{"compound": "Bi1 S2", "space_group": "C2/m", "method": "r²SCAN+rVV10", "remark": "without LO-TO splitting", "maximum zone-center phonon frequency (no LO-TO splitting) [cm-1]": 494}
{"compound": "Mn8 Si1", "space_group": "I4/mmm", "method": "PBEsol", "remark": "without LO-TO splitting", "maximum zone-center phonon frequency (no LO-TO splitting) [cm-1]": 352}
{"compound": "Ag1 Al1 S2", "space_group": "P3m1", "system": "-0.75% equibiaxial strain in (11-20)", "method": "PBEsol", "remark": "without LO-TO splitting", "maximum zone-center phonon frequency (no LO-TO splitting) [cm-1]": 449}
{"compound": "α-CsCl", "method": "r²SCAN+rVV10", "remark": "without LO-TO splitting", "maximum zone-center phonon frequency (no LO-TO splitting) [cm-1]": 107, "experiment": "CsCl (Pm-3m): highest zone-centre phonon 101 cm⁻¹ (film, far-infrared transmission)"}
{"compound": "S2 Te1 Y2", "space_group": "Immm", "method": "r²SCAN+rVV10", "remark": "without LO-TO splitting", "maximum zone-center phonon frequency (no LO-TO splitting) [cm-1]": 314}
{"compound": "Sn3Ge5", "space_group": "Cm", "system": "+3% biaxial strain in the (001) plane, other dimensions held", "method": "PBEsol", "remark": "without LO-TO splitting", "maximum zone-center phonon frequency (no LO-TO splitting) [cm-1]": 237}
{"compound": "Ba2 Ca1 Cd1 Se4", "space_group": "P2/m", "system": "same cell size and shape as Ba2SrCaSe4", "method": "r2SCAN", "remark": "without LO-TO splitting", "maximum zone-center phonon frequency (no LO-TO splitting) [cm-1]": 182}
{"compound": "C2H5Cl", "space_group": "P21/c", "system": "pressurized to 3 GPa", "method": "r²SCAN+D3(BJ)", "remark": "without LO-TO splitting", "maximum zone-center phonon frequency (no LO-TO splitting) [cm-1]": 3203}
{"compound": "Hf1 Mo1 S2 Te2", "space_group": "P-6m2", "method": "vdW-DF2", "remark": "without LO-TO splitting", "maximum zone-center phonon frequency (no LO-TO splitting) [cm-1]": 351}
{"compound": "perovskite YGaO3", "method": "r2SCAN", "remark": "without LO-TO splitting", "maximum zone-center phonon frequency (no LO-TO splitting) [cm-1]": 676}
{"compound": "Bi1 O3 Y1", "space_group": "R-3", "method": "r2SCAN", "remark": "without LO-TO splitting", "maximum zone-center phonon frequency (no LO-TO splitting) [cm-1]": 568}
{"compound": "ordered ZnS0.4Se0.4Te0.2", "space_group": "R3m", "system": "+3% equibiaxial strain in (10-10)", "method": "Stillinger-Weber (force field)", "remark": "without LO-TO splitting", "maximum zone-center phonon frequency (no LO-TO splitting) [cm-1]": 418}
{"compound": "LuScB2O6", "space_group": "R-3", "method": "PBEsol", "remark": "without LO-TO splitting", "maximum zone-center phonon frequency (no LO-TO splitting) [cm-1]": 1228}
{"compound": "beta-RbMnCl3·2H2O", "method": "r²SCAN+U", "remark": "has imaginary modes; without LO-TO splitting", "maximum zone-center phonon frequency (no LO-TO splitting) [cm-1]": 3635}
{"compound": "Ba7 Mo4 O19", "space_group": "C2/m", "method": "r²SCANh", "remark": "without LO-TO splitting", "maximum zone-center phonon frequency (no LO-TO splitting) [cm-1]": 846}
{"compound": "Au1 Fe4 Mo1", "space_group": "F-43m", "method": "EAM (force field)", "remark": "without LO-TO splitting", "maximum zone-center phonon frequency (no LO-TO splitting) [cm-1]": 433}